- Ni2SiO4 (space group Fd-3m), at 10 GPa: HSE06 lattice constant a 7.940 Å, density 5.560 g/cm³, mean distance to the nearest neighbour 1.752 Å, shortest distance from O to its first shell of neighbours 1.639 Å, longest distance from O to its first shell of neighbours 1.639 Å, change in volume -3.996 % [experiment: Ni2SiO4 (spinel, Fd-3m) at ambient pressure: density = 5.35 g/cm³ (298 K, X-ray); Ni2SiO4 (Fd-3m) at ambient pressure: a = 8.045 Å (293 K, diffraction)]
- Ba3YIrO6 (space group R-3c): r2SCAN electron density of states mass 3.8 m_e, effective density of conduction states at 300 K 1.9e+20 per cm³, distance to the next conduction band 0.18 eV, hole mass 6.3 m_e, hole density of states mass 16 m_e, effective density of valence states at 300 K 1.6e+21 per cm³
- BaGa(PO4)2 (space group C2/m): r2SCAN (remark: has imaginary modes; may be too low, without LO-TO splitting) highest phonon frequency 1043 cm-1
- Ba3Ti2O7 (space group Fmm2), CB electrons: HSE06 with spin–orbit coupling Seebeck coefficient at 900 K (doping 1e+18 per cm³) -701 μV/K, Seebeck coefficient at 900 K (doping 1e+19 per cm³) -503 μV/K, Seebeck coefficient at 900 K (doping 1e+20 per cm³) -306 μV/K, Seebeck coefficient at 900 K (doping 1e+21 per cm³) -121 μV/K
- BiSiTe3 (space group P-31m), As on Te's site, in the growth that favours it most: r2SCAN+rVV10 with HSE06 band edges formation energy with Fermi level at valence band top (charge 0) 0.88 eV, formation energy with Fermi level at valence band top (charge -1) 0.90 eV
- Fe4Al11 (space group P-1): r2SCAN electrons per atom (filled shells, Fe 3d) 7.2, band centre from the Fermi level (filled shells, Fe 3d) -1.91 eV, electrons per atom (filled shells, Al 3p) 2.2, band centre from the Fermi level (filled shells, Al 3p) -4.40 eV
- CuCdAlS3 (space group Cm): r2SCAN powder d 18.4 pm/V, largest d with pump and harmonic polarised alike 29.7 pm/V, Miller ratio 0.142 pm/V
- ordered Ga0.5Al0.5Sb (space group R3m), ε_biax = +1.2% in the (0001) plane: PBEsol on HSE06 bands with spin–orbit coupling electron mobility at 300 K (mean over directions) 11850 cm²/(V s), electron mobility at 300 K (in the strained plane, on average) 12640 cm²/(V s), electron mobility at 300 K (normal to the strained plane) 10270 cm²/(V s), hole mobility at 300 K (mean over directions) 852.0 cm²/(V s), hole mobility at 300 K (in the strained plane, on average) 422.9 cm²/(V s), hole mobility at 300 K (normal to the strained plane) 1710 cm²/(V s) [experiment: Ga0.5Al0.5Sb (alloy, F-43m): electron mobility = 119 cm²/(V s) (film, 4.1e+17 carriers per cm³, 300 K, Hall mobility, n-type, Te-doped, in the dark)]
- CrPd4 (space group I4/m), (001) surface plane, t_film = 7.7 Å: PBEsol+DMFT (remark: not the ground state) largest lasting moment of a d shell in the paramagnet 4.554 μB, largest instantaneous moment of a d shell 4.610 μB
- Nb6PtPb (space group F4132): r2SCAN volume 18.2 Å³/atom
- ordered GaP0.5As0.5 (space group P-4m2): r2SCAN (remark: without LO-TO splitting) highest zone-center phonon 367 cm-1
- CaAs (space group P-62m), As and Ca on each other's sites, charge: 0: r2SCAN+rVV10 (remark: ends as another defect, in which an exchanged atom lies far from the site that it was given) energy to exchange two nearby atoms 6.40 eV